Calculated properties

At the PBEsol level, HfTa₂C₃ (I4/mmm) shows a lowest zone-center optical phonon frequency (negative if imaginary) of 140.6 cm-1, a phonon-induced electrical resistivity parallel to the basal plane at 300 K of 20.12 μΩ·cm, a c-axis ρe-ph at 300 K of 14.66 μΩ·cm, an electron-phonon interaction constant lambda of 0.665 and a mean free path of electrons at 300 K of 5.349 nm.
In experiments on ScB2 (P6/mmm) at ambient pressure, the resistivity is 55 μΩ cm (293 K, approximate, read from a figure) and the resistivity is 15 μΩ cm (295 K). According to PBEsol, AlB2-type scandium diboride (P6/mmm) (at 1.5 GPa) has a lowest zone-center optical phonon frequency (negative if imaginary) of 430.8 cm-1, a phonon-induced electrical resistivity parallel to the basal plane at 300 K of 7.274 μΩ·cm, a c-axis ρe-ph at 300 K of 8.526 μΩ·cm, an electron-phonon interaction constant lambda of 0.301 and a mean free path of electrons at 300 K of 14.09 nm.